DFT results

* kesterite copper zinc germanium selenide: PBE+D3 volume 21.6 Å³ per atom [experiment: Cu2ZnGeSe4 (I-42m): volume 21.73 Å³/atom (diffraction)]
* BaSbO2I (Cmcm, #63): r2SCAN+rVV10 shifted to the HSE06 gap onset of direct absorption at 1 per μm 4.22 eV, theoretical onset above band gap 0.65 eV, onset of direct absorption at 10 per μm 4.76 eV, direct absorption at 589 nm 0.00 per μm, efficiency of an ideal solar cell 0.5 μm thick by direct absorption 0.1 %
* ZrIr4Zn2Ge (P4/mmm): DFT (r2SCAN) plasma frequency 3.78 eV, rms Fermi velocity 5.65 ×10⁵ m/s, resistivity times mean free path 22.0 ×10⁻¹⁶ Ω m², lowest plasma frequency 3.51 eV, highest plasma frequency 4.28 eV, resistivity times mean free path along best axis 15.0 ×10⁻¹⁶ Ω m²
* CsRb2Bi2Cl9 (P-3m1, #164): r2SCAN+rVV10 nearest neighbours (Bi–Cl) 2.58 Å, nearest neighbours (Rb–Cl) 3.60 Å, nearest neighbours (Cs–Cl) 3.74 Å
* Eu2Au2Sn5 (P21/m, #11): DFT (r2SCAN) states at Fermi level with spin-orbit coupling 0.55 per eV per atom
* Zr2AuAl2 (P4/mbm, #127): DFT (r2SCAN) mean Bader charge (Zr) 1.24 e, mean Bader charge (Au) -2.81 e, mean Bader charge (Al) 0.16 e
* Al2Si2O7 (C2/c), F on O's site, site 8f at 0.21 0.42 0.11, in the growth that favours it most: r2SCAN with HSE06 band edges formation energy with Fermi level at valence band top (charge +1) -2.91 eV, formation energy with Fermi level at valence band top (charge 0) 2.98 eV, formation energy with Fermi level at valence band top (charge -1) 7.66 eV
* Ti18TaFeC20 (I4/m, #87): DFT (r2SCAN) bulk modulus 262 GPa
* C5H5N6NaO (P21/c, #14): r2SCAN+rVV10 volume 10.0 Å³ per atom [experiment: volume 10.43 Å³/atom (100 K, diffraction)]
* Cu2CdSiS4 (Pmn21, #31): DFT (r2SCAN) lattice thermal conductivity along a at 300 K by the Boltzmann equation in r2SCAN 4.25 W/(m K), lattice thermal conductivity along b at 300 K by the Boltzmann equation in r2SCAN 3.22 W/(m K), lattice thermal conductivity along c at 300 K by the Boltzmann equation in r2SCAN 4.25 W/(m K), free path beyond which half of the heat is carried at 300 K by the Boltzmann equation in r2SCAN 150.7 nm, mean lattice thermal conductivity with one isotope of each element at 300 K by the Boltzmann equation in r2SCAN 3.94 W/(m K), share of the heat-carrying phonons' scattering that is by four-phonon collisions at 300 K by the Boltzmann equation in r2SCAN 13.3 %
* ilmenite-type NiMnO3 (R-3): r2SCAN+U specific heat at 300 K 0.562 J/(g K)
* C5H3At2N (Fmm2, #42), same cell size and shape as C5H3I2N: rVV10 shear modulus (Hill average) 6.69 GPa, Young's modulus (Hill average) 18.07 GPa, Poisson's ratio (Hill average) 0.350
* gamma-GeSe (P63mc): r2SCAN with spin–orbit coupling (remark: The undoped crystal's own electrons and holes change the coefficient by 10 μV/K or more up to 10¹⁹ per cm³ at 300 K, up to 10²⁰ at 600 K and up to 10²⁰ at 900 K, and the second set's often at heavier doping and lower temperature too. Those values, of which some even have their sign reversed, hang on the gap, and on giving electrons and holes the same relaxation time. r2SCAN usually makes a gap too narrow. HSE06 gives these bands a gap of 0.21 eV) undoped Seebeck coefficient (300 K) -126 μV/K, undoped Seebeck coefficient (600 K) -98 μV/K, undoped Seebeck coefficient (900 K) -86 μV/K
* Y3Pt2Ge4 (C2/m, #12): DFT (r2SCAN) unscreened plasma energy of free electrons 3.13 eV, least unscreened plasma energy over polarisations 2.65 eV, lowest plasmon 15.21 eV, sunlight absorbed by an opaque piece 49 %, daylight through a 10 nm film 33 %, width of hyperbolic range 0.00 eV
* Zn7P10 (Fdd2, #43): DFT (r2SCAN) rms displacement along one axis at 298 K (Zn) 0.114 Å, rms displacement along one axis at 298 K (P) 0.084 Å
* CuHg2InTe4 (Cm, #8), +3.6% (010) biaxial strain, out-of-plane dimension fixed: DFT-PBEsol energy relative to the unstrained cell 24.38 meV/atom, mean in-plane stress, positive in tension 3.141 GPa
* Cs2Cr(SO4)2·6H2O (P21/c): hybrid DFT (HSE06) theoretical least direct gap 3.97 eV
* Hg3STe2 (P3m1, #156): hybrid DFT (HSE06) volume 32.2 Å³ per atom
* Ca2Ag6In (P-3m1): DFT (r2SCAN) plasma frequency 4.74 eV, rms Fermi velocity 6.87 ×10⁵ m/s, resistivity times mean free path 16.6 ×10⁻¹⁶ Ω m², lowest plasma frequency 4.41 eV, highest plasma frequency 5.35 eV, resistivity times mean free path along best axis 13.7 ×10⁻¹⁶ Ω m²
* KIF2 (R-3m): r2SCAN shifted to the HSE06 gap with spin–orbit coupling refractive index at long wavelengths 1.60, electronic permittivity 2.56, refractive index at 589 nm 1.62, birefringence at long wavelengths 0.243, birefringence at 589 nm 0.261, Abbe number 34
* Ti3VIr2 (P-3m1, #164): DFT (r2SCAN) reflectance (450 nm) 59 %, reflectance (550 nm) 60 %, reflectance (633 nm) 60 %, reflectance (650 nm) 59 %
* Al2O3, H migration by the interstitial mechanism, corundum, charge +1: hybrid DFT (HSE06) (remark: this method missed its lab check) migration barrier (in all three dimensions) 0.87 eV
* YbMgSi (Pnma, #62): DFT (r2SCAN) elastic constant (C11) 109 GPa, elastic constant (C12) 29.9 GPa, elastic constant (C13) 24.7 GPa, elastic constant (C22) 116 GPa, elastic constant (C23) 45.2 GPa, elastic constant (C33) 99.8 GPa
* Sr3Ir4Ga4 (I-43m, #217), isolated Sn solute atom: DFT (r2SCAN) (remark: it replaces Ga; with a chemical potential of -1.1 eV for the replaced atom) heat of solution from its element -0.83 eV
* interface of In0.625Al0.375As with Al0.3125Ga0.6875As0.5Sb0.5, pseudomorphic on InP(001): HSE06 with spin–orbit coupling electron barrier from the first layer into the second 0.412 eV, hole barrier from the first layer into the second -0.410 eV, theoretical first layer's gap 1.149 eV, theoretical second layer's gap 1.151 eV
* titanium pyroarsenate (P21/c, #14), T = 300 K: DFT (r2SCAN) frequency below which heat is carried (50%) 56 cm-1, frequency below which heat is carried (90%) 225 cm-1
* BaHo2CuO5 (Pnma, #62), T = 600 K: DFT (r2SCAN) frequency below which heat is carried (50%) 50 cm-1, frequency below which heat is carried (90%) 148 cm-1
* Im-3m Ta(110) covered by R-3m Sb(0001), lattice match 2: r2SCAN+rVV10 work of separation 2.45 J/m², shortest distance across 2.73 Å, contact potential -0.482 eV
* SrRh2O6 (P-31m, #162), (10-10) face, outermost layer a half-occupied layer of SrO2, subsurface Rh, from the bulk band edges: hybrid DFT (HSE06) surface ionization energy 5.76 eV
* MgNb2B6 (P6/mmm, #191): DFT (r2SCAN) nearest neighbours (B–B) 1.77 Å, nearest neighbours (Mg–B) 2.44 Å, nearest neighbours (Nb–B) 2.45 Å
* calcium copper ruthenate (Im-3, #204): DFT (r2SCAN) colour CIELAB (L*) 58, colour CIELAB (b*) 3
* MgZn2Cl6 (Ibam, #72): DFT (r2SCAN) r2SCAN gap without the coupling 5.16 eV